Computed values

crystal  space group  method  compression modulus [GPa]  experiment
Y2ScB4N  R-3m, No. 166  r²SCAN  176  -
B1 CeS  -  PBE  87  bulk modulus = 82 GPa